Computed values

Formula & Symmetry & System & Functional & Remark & Result & observed \\
\hline
YAlB4 & Cmmm & - & r²SCAN & - & mass density 4.32 g cm⁻³; ΔE vs. competing phases 15 meV atom⁻¹; atomisation energy per atom 5.95 eV per atom; density of states at the Fermi level 0.11 per eV per atom & - \\
AlBP$_{2}$ & R3m, no. 160 & +1% strain applied along the [11$\bar{2}$0] axis & PET-OMat-S (machine-learned potential) & - & average lattice thermal conductivity at 300 K 54.30 W/mK; phonon thermal conductivity κ$_{ph}$ in the plane normal to c at 300 K 51.48 W/mK; lattice thermal conductivity in the c direction at 300 K 59.95 W/mK; mean κ$_{lat}$ of the monoisotopic crystal at T = 300 K 54.94 W/mK & - \\
ordered Sc$_{0.5}$Ga$_{0.5}$N & P3m1, no. 156 & lattice parameters set to ScInN$_{2}$ values & GW (G0W0 from PBE) & - & computed E$_{g}$^dir 2.158 eV & - \\
Rb$_{2}$P$_{2}$S$_{6}$ & Immm, no. 71 & - & r²SCAN & - & high-frequency dielectric constant ε$_{∞}$ (r2SCAN) 3.86 & - \\
TiNbS4 & Pmma & - & r²SCAN & only rough, in a semimetal & principal plasma energy ratio ħω_p,mid/ħω_p,max 0.80 & - \\
Li3Ge & R-3m & - & r²SCAN & - & total solar absorptance of a smooth, flat surface 50 %; plasmonic quality factor −ε$_{1}$/ε$_{2}$ at 555 nm 0.00; reflectance R at λ = 555 nm 29 %; luminous transmittance in daylight (10 nm film) 48 %; polarised reflectance contrast ΔR at 555 nm 34 points; principal plasma energy ratio ħω_p,mid/ħω_p,max 0.78 & - \\
zinc tungsten oxide & P6$_{4}$22, no. 181 & - & PBE & - & computed band gap 4.6 eV & - \\
tungstenite (tungsten(IV) sulfide) & P6$_{3}$/mmc, no. 194 & - & the Wannier-Mott model (on r2SCAN's masses and permittivity) & - & Wannier-Mott exciton radius 16.7 angstrom; Wannier–Mott exciton Rydberg energy Ry* 0.043 eV & - \\
ZnSiAsP & Pmm2 & - & r²SCAN & - & volume per atom 20 Å^3/atom & - \\
dilithium oxide & Fm$\bar{3}$m, no. 225 & [001]–[110] shear strain: +0.75% & rigid-ion Morse (force field) & - & strain-induced change in total energy 0.097 meV atom⁻¹; shearing stress (τ) 0.505 GPa & - \\
CsCl-type ZnY & - & - & PBEsol & - & mass density 5.867 g cm⁻³; average nearest-neighbor distance 3.050 angstrom; unit-cell edge length a 3.521 angstrom; mean distance between the zinc site and the 8 closest atoms 3.050 angstrom & a = 3.578 Å (diffraction) \\
buetschliite-type K$_{2}$Mn(SeO$_{3}$)$_{2}$ & - & - & r²SCAN & - & mass density 3.80 g cm⁻³; atomisation energy per atom 3.97 eV per atom & - \\
CuSc(010) & Cmcm, no. 63 & film 19.8 angstroms in thickness & PBE & doubtful: it includes the strain energy of another functional's geometry & surface energy σ 1.2 J m⁻² & - \\
gallium monosulfide & R$\bar{3}$m, no. 166 & two-dimensional (2D) nanosheet, 2 ML & LDA & - & cleavage energy 0.1 J m⁻² & - \\
SmCoO3 & Pnma & - & r²SCAN & - & volume per atom 11 Å^3/atom & volume 10.59 Å³/atom (diffraction) \\
NaAlSiS4 & I-4 & - & r²SCAN & - & formation energy per atom -1.1 eV per atom & - \\
LiNb$_{2}$AgO$_{6}$ & R32, no. 155 & -1% strain applied along the [0001] axis & PBEsol & - & computed E$_{g}$^dir 1.381 eV & - \\
FeNi$_{5}$ & P$\bar{3}$m1, no. 164 & - & EAM (force field) & - & lowest zone-center optical phonon frequency (negative if imaginary) 81.45 cm-1 & - \\
FeSi-type RuSi & P213 & - & LDA & - & lowest zone-center optical phonon frequency (negative if imaginary) 162.5 cm-1 & - \\
Li2VCl4 & Imma & - & r²SCAN & - & total magnetic moment per atom 0.0 μ_B/atom & - \\
stishovite (silicon(IV) oxide) & P4$_{2}$/mnm, no. 136 & - & PBEsol & - & average electron effective mass 0.44 mₑ & SiO2 (amorphous): electron mass 0.5 m_e (film, tunnelling effective mass, thermally grown thin oxide, Fowler-Nordheim tunnelling) \\
gallium mononitride & - & -1% strain applied along the [0001] axis & PET-OMat-S (machine-learned potential) & - & average lattice thermal conductivity at 300 K 200.3 W/mK; phonon thermal conductivity κ$_{ph}$ in the plane normal to c at 300 K 201.6 W/mK; lattice thermal conductivity in the c direction at 300 K 197.8 W/mK; mean κ$_{lat}$ of the monoisotopic crystal at T = 300 K 268.5 W/mK & GaN (P63mc): thermal conductivity 2.2 W/(cm K) (n-type), thermal conductivity 2 W/(cm K) (single crystal, 1e+18 carriers per cm³, in the basal plane, 298 K, n-type, laser flash); unstrained GaN (P63mc): thermal conductivity 200 W/(m K) (along c) \\
K2BeF4 & Fd-3m & - & HSE06 & - & computed direct gap E$_{g}$^dir 8.42 eV & - \\
PbF$_{3}$ & R$\bar{3}$, no. 148 & - & r²SCAN & - & formation energy per atom -2.3 eV per atom & - \\